Calculated properties

With r2SCAN, we obtain for Au5Sn7 (C2/m) an E above hull of 66 meV per atom, a cohesive energy per atom of 3.38 eV per atom, a total density of states (TDOS) at EF of 0.38 per eV per atom, a Sommerfeld constant without mass enhancement of 10.7 mJ/(mol K²), a D_calc of 10.35 g/cc and an E_form (SOC) of -0.058 eV per atom.
Calculations on BaYAg10 (Pmmm) with r2SCAN yield an E above hull of 46 meV per atom, a cohesive energy per atom of 3.03 eV per atom, a total density of states (TDOS) at EF of 0.47 per eV per atom, a Sommerfeld constant without mass enhancement of 13.2 mJ/(mol K²) and a D_calc of 8.41 g/cc.
Calculations on La3Y3ScSe8 (R-3m) with r²SCAN+rVV10 yield an E above hull of 22 meV per atom, a cohesive energy per atom of 5.60 eV per atom, a total density of states (TDOS) at EF of 0.45 per eV per atom, a Sommerfeld constant without mass enhancement of 15.9 mJ/(mol K²) and a D_calc of 5.62 g/cc.
Calculations on Y2Au3InAl4 (P-4m2) with r2SCAN yield an E above hull of 21 meV per atom, a cohesive energy per atom of 4.23 eV per atom, a total density of states (TDOS) at EF of 0.31 per eV per atom, a Sommerfeld constant without mass enhancement of 7.4 mJ/(mol K²), a D_calc of 8.23 g/cc and an E_form (SOC) of -0.734 eV per atom.
Calculations on Mg4Rh3Pd (I4/mmm) with r2SCAN yield an E above hull of 0.0 meV per atom, a cohesive energy per atom of 3.96 eV per atom, a total density of states (TDOS) at EF of 0.43 per eV per atom, a Sommerfeld constant without mass enhancement of 8.16 mJ/(mol K²) and a D_calc of 7.13 g/cc.
With r2SCAN, we obtain for Nb3VMo8 (Immm) an E above hull of 11 meV per atom, a cohesive energy per atom of 5.86 eV per atom, a total density of states (TDOS) at EF of 0.47 per eV per atom, a Sommerfeld constant without mass enhancement of 13.3 mJ/(mol K²) and a D_calc of 9.51 g/cc.
With r2SCAN, we obtain for RhIrPt (I4mm) an E above hull of 43 meV per atom, a cohesive energy per atom of 6.07 eV per atom, a total density of states (TDOS) at EF of 1.33 per eV per atom, a Sommerfeld constant without mass enhancement of 9.42 mJ/(mol K²), a D_calc of 18.82 g/cc and an E_form (SOC) of 0.003 eV per atom.
With r2SCAN, we obtain for NiAs-type NiBi an E above hull of 24 meV per atom, a cohesive energy per atom of 3.44 eV per atom, a total density of states (TDOS) at EF of 0.63 per eV per atom, a Sommerfeld constant without mass enhancement of 2.94 mJ/(mol K²), a D_calc of 11.56 g/cc and an E_form (SOC) of 0.085 eV per atom. As measured, it has a formation enthalpy of -7.7 kJ/mol (hexagonal, 298 K).
With r2SCAN, we obtain for Ca5AgSn4 (P4/mmm) an E above hull of 90 meV per atom, a cohesive energy per atom of 3.24 eV per atom, a total density of states (TDOS) at EF of 0.35 per eV per atom, a Sommerfeld constant without mass enhancement of 8.4 mJ/(mol K²), a D_calc of 4.77 g/cc and an E_form (SOC) of -0.611 eV per atom.
With r2SCAN, we obtain for Sc8NiGa3 (P63mc) an E above hull of 0.0 meV per atom, a cohesive energy per atom of 4.31 eV per atom, a total density of states (TDOS) at EF of 0.47 per eV per atom, a Sommerfeld constant without mass enhancement of 13.2 mJ/(mol K²) and a D_calc of 4.33 g/cc.
With r2SCAN, we obtain for DyPtSi (Pnma) (remark: 4f levels left out) an E above hull of 9 meV per atom, a total density of states (TDOS) at EF of 0.41 per eV per atom, a Sommerfeld constant without mass enhancement of 2.91 mJ/(mol K²), a D_calc of 11.54 g/cc and an E_form (SOC) of -1.280 eV per atom.
With r²SCAN+rVV10, we obtain for CaLa2MgO (P4/mmm) an E above hull of 82 meV per atom, a cohesive energy per atom of 4.35 eV per atom, a total density of states (TDOS) at EF of 0.78 per eV per atom, a Sommerfeld constant without mass enhancement of 9.15 mJ/(mol K²) and a D_calc of 4.61 g/cc.
With r2SCAN, we obtain for HfIr2Cu (P4/mmm) an E above hull of 51 meV per atom, a cohesive energy per atom of 6.77 eV per atom, a total density of states (TDOS) at EF of 0.87 per eV per atom, a Sommerfeld constant without mass enhancement of 8.16 mJ/(mol K²), a D_calc of 17.51 g/cc and an E_form (SOC) of -0.639 eV per atom.
With r2SCAN, we obtain for Ti10Ga6N (P-31m) an E above hull of 4 meV per atom, a cohesive energy per atom of 4.74 eV per atom, a total density of states (TDOS) at EF of 0.59 per eV per atom, a Sommerfeld constant without mass enhancement of 23.6 mJ/(mol K²) and a D_calc of 5.79 g/cc.
With r2SCAN, we obtain for Ta2IrPd (P4/mmm) an E above hull of 79 meV per atom, a cohesive energy per atom of 7.26 eV per atom, a total density of states (TDOS) at EF of 0.69 per eV per atom, a Sommerfeld constant without mass enhancement of 6.48 mJ/(mol K²), a D_calc of 17.17 g/cc and an E_form (SOC) of -0.479 eV per atom.
With r2SCAN, we obtain for CaRh2As2 (I4/mmm) an E above hull of 38 meV per atom, a cohesive energy per atom of 4.58 eV per atom, a total density of states (TDOS) at EF of 0.53 per eV per atom, a Sommerfeld constant without mass enhancement of 6.25 mJ/(mol K²) and a D_calc of 7.29 g/cc.
With r²SCAN+U, we obtain for Ni3Sb(PO4)4 (Pm) an E above hull of 101 meV per atom, a total density of states (TDOS) at EF of 0.07 per eV per atom, a Sommerfeld constant without mass enhancement of 4.3 mJ/(mol K²), a D_calc of 4.23 g/cc and an E_form (SOC) of -1.936 eV per atom.
Calculations on Fe5RhAl6 (Cmmm) with r2SCAN yield an E above hull of 35 meV per atom, a cohesive energy per atom of 4.56 eV per atom, a total density of states (TDOS) at EF of 0.28 per eV per atom, a Sommerfeld constant without mass enhancement of 7.8 mJ/(mol K²) and a D_calc of 5.94 g/cc.
With r2SCAN, we obtain for Ba3Pt4In7 (C2/m) an E above hull of 60 meV per atom, a cohesive energy per atom of 3.97 eV per atom, a total density of states (TDOS) at EF of 0.41 per eV per atom, a Sommerfeld constant without mass enhancement of 13.6 mJ/(mol K²), a D_calc of 9.43 g/cc and an E_form (SOC) of -0.691 eV per atom.
Calculations on Fe4NiPd3 (C2/m) with r2SCAN yield an E above hull of 80 meV per atom, a cohesive energy per atom of 4.49 eV per atom, a total density of states (TDOS) at EF of 0.67 per eV per atom, a Sommerfeld constant without mass enhancement of 12.56 mJ/(mol K²) and a D_calc of 9.51 g/cc.
With r2SCAN, we obtain for Cu3FeSe4 (P-43m) an E above hull of 3 meV per atom, a cohesive energy per atom of 3.60 eV per atom, a total density of states (TDOS) at EF of 0.38 per eV per atom, a Sommerfeld constant without mass enhancement of 7.20 mJ/(mol K²) and a D_calc of 5.53 g/cc.
With r2SCAN, we obtain for CaVO3 (C2/m) an E above hull of 7 meV per atom, a cohesive energy per atom of 6.07 eV per atom, a total density of states (TDOS) at EF of 0.29 per eV per atom, a Sommerfeld constant without mass enhancement of 3.35 mJ/(mol K²) and a D_calc of 4.32 g/cc. Experiment gives CaVO3 (Pnma) a Sommerfeld coefficient of 9.25 mJ/(mol K²) (below 20 K, by heat-pulse calorimetry, on a polycrystal). Experiment gives CaVO3 (perovskite type, Pnma) a density of 4.291 g/cm³ (X-ray cell volume).
With r2SCAN, we obtain for Fe2Pd8Si (C2/m) an E above hull of 76 meV per atom, a cohesive energy per atom of 4.50 eV per atom, a total density of states (TDOS) at EF of 0.54 per eV per atom, a Sommerfeld constant without mass enhancement of 14.1 mJ/(mol K²) and a D_calc of 10.38 g/cc.
With r2SCAN, we obtain for La2Rh4GeAs3 (P-4m2) an E above hull of 31 meV per atom, a cohesive energy per atom of 5.25 eV per atom, a total density of states (TDOS) at EF of 0.58 per eV per atom, a Sommerfeld constant without mass enhancement of 13.8 mJ/(mol K²) and a D_calc of 8.83 g/cc.